Within HSE06 hybrid DFT, NaBiTi2O6 (bismuth sodium titanate) in R3 is found to have a theoretical band gap of 4.05 eV. Experimentally, Bi0.5Na0.5TiO3 (rhombohedral perovskite, R3c) has a band gap of 3.07 eV (powder, UV-vis absorption).
BAl3P3Sb in P3m1 was studied in GGA-PBEsol, where its theoretical band gap equals 0.00 eV.